First-principles data

DFT (LDA) predicts that Ti2Al (P63/mmc) has an atomic volume of 15.7 Å^3/atom.
r2SCAN+U gives Cu3Fe(PO4)4 (Pm) an atomic volume of 12.4 Å^3/atom.
DFT (r2SCAN) gives HfTaC (P3m1) an atomic volume of 14.9 Å^3/atom.
vdW-DF-C09 gives Cs2K2OI2 (I4/mmm) an atomic volume of 36.9 Å^3/atom.
r2SCAN+rVV10 gives TlErMgBr6 (P-31c) an atomic volume of 33.3 Å^3/atom.
HSE06+D3(BJ) predicts that Zr2SnPtSe8 (P3m1) ((0001) biaxial strain, ε = +1%) has an atomic volume of 23.2 Å^3/atom.
DFT (PBEsol) predicts that CoCu3Pt4 (P4/mmm) has an atomic volume of 13.2 Å^3/atom.
AM05 gives Fr2LiScBr2Cl4 (I4/mmm) an atomic volume of 29.9 Å^3/atom.
DFT (r2SCAN) predicts that PtAg3Zn4 (P4/mmm) has an atomic volume of 15.2 Å^3/atom.
rev-vdW-DF2 gives Pd4TeSe3 (R3m) an atomic volume of 20.9 Å^3/atom.
DFT (PBEsol) predicts that PdTe2 (P-3m1) (-1.5% biaxial strain in the (10-10) plane) has an atomic volume of 23.7 Å^3/atom. When unstrained PdTe2 (P-3m1) is measured, the volume is 23.90 Å³/atom (113 K, diffraction).
DFT (r2SCAN) predicts that Ba3ZnN2O (P4/mmm) has an atomic volume of 22.1 Å^3/atom.
DFT (r2SCAN) gives CuPdTe4 (P2/m) an atomic volume of 24.6 Å^3/atom.
revPBE+D3 predicts that double perovskite tricalcium tungstate has an atomic volume of 12.9 Å^3/atom. As measured, it has a volume of 12.91 Å³/atom (diffraction).
hybrid DFT (HSE06) predicts that Pd2CuSn (I4/mmm) ((010) biaxial strain, ε = -3%) has an atomic volume of 15.3 Å^3/atom.
rev-vdW-DF2 predicts that Ti2As (P-62m) has an atomic volume of 16.1 Å^3/atom.
DFT (r2SCAN) predicts that Cs2SiSb2 (Ibam) has an atomic volume of 43.6 Å^3/atom.
r2SCAN+rVV10 gives Ra3ThTe7 (Imm2) an atomic volume of 40.2 Å^3/atom.
DFT (PBEsol) predicts that Nb2Mo4IrGa (Pm) has an atomic volume of 15.5 Å^3/atom.
hybrid DFT (HSE06) predicts that tialite (aluminum titanate) has an atomic volume of 10.1 Å^3/atom.
sX-LDA gives rock salt niobium monocarbide an atomic volume of 10.9 Å^3/atom. Measurements on NbC (Fm-3m) find a volume of 11.16 Å³/atom (diffraction).
DFT (r2SCAN) gives MgAuGe (F-43m) an atomic volume of 19.8 Å^3/atom.
rev-vdW-DF2 gives Ta5Te2 (I4/mmm) an atomic volume of 21.2 Å^3/atom.
hybrid DFT (HSE06) gives gallium (Ga) (R-3m) (NM calculation) an atomic volume of 22.1 Å^3/atom. In the lab, Ga (Cmcm) shows a volume of 18.63 Å³/atom (220 K, diffraction).
DFT (r2SCAN) gives Fe4Pd7Pt (P-1) an atomic volume of 14.2 Å^3/atom.
DFT (r2SCAN) predicts that AmHP4O12 (P-1) has an atomic volume of 13.0 Å^3/atom.
PET-MAD-S 1.6 (machine-learned potential) gives SrCaAg2 (P4/mmm) an atomic volume of 27.1 Å^3/atom.
PET-OMat-S (machine-learned potential) gives Cs2SrZn2Se3S (Cm) an atomic volume of 31.7 Å^3/atom.
OFR2 predicts that dicobalt carbide (Co2C) (Pnnm) (uniaxially strained by +1.2% along [100]) has an atomic volume of 8.9 Å^3/atom. When unstrained Co2C (Pnnm) is measured, the volume is 9.38 Å³/atom (diffraction).
DFT (PBEsol) gives pyrite-type PbO2 (Pa-3) an atomic volume of 12.8 Å^3/atom. In experiments on PbO2 (P42/mnm), the volume is 13.88 Å³/atom (diffraction).
r2SCAN+rVV10 gives MgZn2O2(CO3) (Cm) (no spin) an atomic volume of 10.4 Å^3/atom.
hybrid DFT (HSE06) gives Ir3Pt2Ni (C2/m) an atomic volume of 13.9 Å^3/atom.